First-principles data

| Formula | Symmetry | Theory | E_g (r2SCAN+SOC) [eV] | measured |
|---|---|---|---|---|
| aminosuccinic acid (C₄H₇NO₄) | P2₁ | r2SCAN with spin–orbit coupling | 4.94 | - |
| triclinic bismuth orthoniobate | - | r2SCAN with spin–orbit coupling | 2.94 | optical gap 3.36 eV (at an unstated temperature, by diffuse reflectance, on a polycrystal) |
| Sr₃Th₂HfP₆ | C2/m | r2SCAN with spin–orbit coupling | 0.33 | - |
| silver(I) hexafluoroarsenate (AgAsF₆) | R3̄ | r2SCAN with spin–orbit coupling | 2.80 | - |
| Na2BiAtO6 | P21/c | r2SCAN with spin–orbit coupling | 0.43 | - |
| Y₂Te₄SO₁₄ | P1̄ | r2SCAN with spin–orbit coupling | 3.97 | - |
| RaPo | Fm3̄m | r2SCAN with spin–orbit coupling | 1.33 | - |
| Rb₂CaPbF₆ | Fm3̄m | r2SCAN with spin–orbit coupling | 4.90 | - |